| formula | symmetry | case | method | remark | result | experiment |
|---|---|---|---|---|---|---|
| AlBiTeO₆ | P312, No. 149 | - | DFT (r2SCAN) | - | r2SCAN Boltzmann-transport lattice thermal conductivity κ_l along the best-conducting direction at 300 K 7.42 W m⁻¹ K⁻¹ | - |
| SrCaYInTe4 | P2/m | temperature: 300 | DFT (r2SCAN) | - | r2SCAN Boltzmann-transport lattice thermal conductivity κ_l along the best-conducting direction at 300 K 2.04 W m⁻¹ K⁻¹; lattice contribution to the thermal conductivity at 300 K (directional average, single isotope per element, r2SCAN + BTE) 1.87 W m⁻¹ K⁻¹; four-phonon contribution to the total scattering rate of heat-carrying phonons at 300 K (r2SCAN) 18 %; phonon MFP at 50% of cumulative κ_L at 300 K from the Boltzmann transport equation with r2SCAN 16.3 nm; BTE-calculated LTC along the a axis at 300 K using r2SCAN 1.87 W m⁻¹ K⁻¹; BTE-calculated b-direction phonon thermal conductivity κ_ph at 300 K in r2SCAN 2.04 W m⁻¹ K⁻¹ | - |
| In₅P₃S₃ | Pmm2, No. 25 | - | DFT (r2SCAN) | - | r2SCAN Boltzmann-transport lattice thermal conductivity κ_l along the best-conducting direction at 300 K 10.40 W m⁻¹ K⁻¹ | - |
| Ga2Si2O7 | P21/c | - | DFT (r2SCAN) | - | r2SCAN Boltzmann-transport lattice thermal conductivity κ_l along the best-conducting direction at 300 K 11.51 W m⁻¹ K⁻¹ | - |
| aluminium tantalate | I4₁md, No. 109 | temperature: 300 | DFT (r2SCAN) | - | r2SCAN Boltzmann-transport lattice thermal conductivity κ_l along the best-conducting direction at 300 K 10.96 W m⁻¹ K⁻¹; lattice contribution to the thermal conductivity at 300 K (directional average, single isotope per element, r2SCAN + BTE) 10.87 W m⁻¹ K⁻¹; four-phonon (4ph) share of scattering among the phonons responsible for heat transport at 300 K from the Peierls–Boltzmann equation in r2SCAN 4.6 %; phonon MFP at 50% of cumulative κ_L at 300 K from the Boltzmann transport equation with r2SCAN 39.7 nm; BTE-calculated LTC along the a axis at 300 K using r2SCAN 10.96 W m⁻¹ K⁻¹; BTE-calculated b-direction phonon thermal conductivity κ_ph at 300 K in r2SCAN 10.96 W m⁻¹ K⁻¹ | AlTaO4 (C2/m): thermal conductivity 3.9 W/(m K) (polycrystal, 94.5% dense, 298 K, laser flash with DSC heat capacity) |
| Sr2GeS4 | Ama2 | - | DFT (r2SCAN) | - | r2SCAN Boltzmann-transport lattice thermal conductivity κ_l along the best-conducting direction at 300 K 0.60 W m⁻¹ K⁻¹ | - |
| KLuO2 | R-3m | temperature: 300 | DFT (r2SCAN) | - | r2SCAN Boltzmann-transport lattice thermal conductivity κ_l along the best-conducting direction at 300 K 13.08 W m⁻¹ K⁻¹; lattice contribution to the thermal conductivity at 300 K (directional average, single isotope per element, r2SCAN + BTE) 10.18 W m⁻¹ K⁻¹; four-phonon (4ph) share of scattering among the phonons responsible for heat transport at 300 K from the Peierls–Boltzmann equation in r2SCAN 8.4 %; phonon MFP at 50% of cumulative κ_L at 300 K from the Boltzmann transport equation with r2SCAN 34.8 nm; BTE-calculated LTC along the a axis at 300 K using r2SCAN 13.08 W m⁻¹ K⁻¹; BTE-calculated b-direction phonon thermal conductivity κ_ph at 300 K in r2SCAN 13.08 W m⁻¹ K⁻¹ | - |
| BeSiN2 | Pmc21 | - | DFT (r2SCAN) | - | r2SCAN Boltzmann-transport lattice thermal conductivity κ_l along the best-conducting direction at 300 K 274.28 W m⁻¹ K⁻¹ | - |
| GaCuGe₂P₄ | I4̄2m, No. 121 | - | r2SCAN+rVV10 | - | r2SCAN Boltzmann-transport lattice thermal conductivity κ_l along the best-conducting direction at 300 K 59.57 W m⁻¹ K⁻¹; relative increase in κ_ph at T = 300 K with all elements monoisotopic (r²SCAN including dispersion forces) 10.3 % | - |
| GaAl2P3 | Imm2 | temperature: 300 | DFT (r2SCAN) | - | r2SCAN Boltzmann-transport lattice thermal conductivity κ_l along the best-conducting direction at 300 K 53.84 W m⁻¹ K⁻¹; lattice contribution to the thermal conductivity at 300 K (directional average, single isotope per element, r2SCAN + BTE) 46.88 W m⁻¹ K⁻¹; four-phonon (4ph) share of scattering among the phonons responsible for heat transport at 300 K from the Peierls–Boltzmann equation in r2SCAN 5.2 %; phonon MFP at 50% of cumulative κ_L at 300 K from the Boltzmann transport equation with r2SCAN 309.4 nm; BTE-calculated LTC along the a axis at 300 K using r2SCAN 53.84 W m⁻¹ K⁻¹; BTE-calculated b-direction phonon thermal conductivity κ_ph at 300 K in r2SCAN 41.02 W m⁻¹ K⁻¹ | - |
| Ti₂KCs₅O₇ | P2₁, No. 4 | temperature: 300 | DFT (r2SCAN) | - | r2SCAN Boltzmann-transport lattice thermal conductivity κ_l along the best-conducting direction at 300 K 0.49 W m⁻¹ K⁻¹; lattice contribution to the thermal conductivity at 300 K (directional average, single isotope per element, r2SCAN + BTE) 0.47 W m⁻¹ K⁻¹; four-phonon (4ph) share of scattering among the phonons responsible for heat transport at 300 K from the Peierls–Boltzmann equation in r2SCAN 23.9 %; phonon MFP at 50% of cumulative κ_L at 300 K from the Boltzmann transport equation with r2SCAN 7.2 nm; BTE-calculated LTC along the a axis at 300 K using r2SCAN 0.49 W m⁻¹ K⁻¹; BTE-calculated b-direction phonon thermal conductivity κ_ph at 300 K in r2SCAN 0.48 W m⁻¹ K⁻¹ | - |
| MnGe3O8 | Cmmm | temperature: 300 | DFT (r2SCAN) | without scattering by spins | r2SCAN Boltzmann-transport lattice thermal conductivity κ_l along the best-conducting direction at 300 K 51.89 W m⁻¹ K⁻¹; lattice contribution to the thermal conductivity at 300 K (directional average, single isotope per element, r2SCAN + BTE) 41.86 W m⁻¹ K⁻¹; BTE-calculated LTC along the a axis at 300 K using r2SCAN 36.17 W m⁻¹ K⁻¹; BTE-calculated b-direction phonon thermal conductivity κ_ph at 300 K in r2SCAN 32.32 W m⁻¹ K⁻¹; lattice thermal conductivity along the c axis at 300 K (BTE, r2SCAN) 51.89 W m⁻¹ K⁻¹ | - |
| digallium pentatelluride | I4/m, No. 87 | - | r2SCAN+rVV10 | - | r2SCAN Boltzmann-transport lattice thermal conductivity κ_l along the best-conducting direction at 300 K 4.28 W m⁻¹ K⁻¹ | - |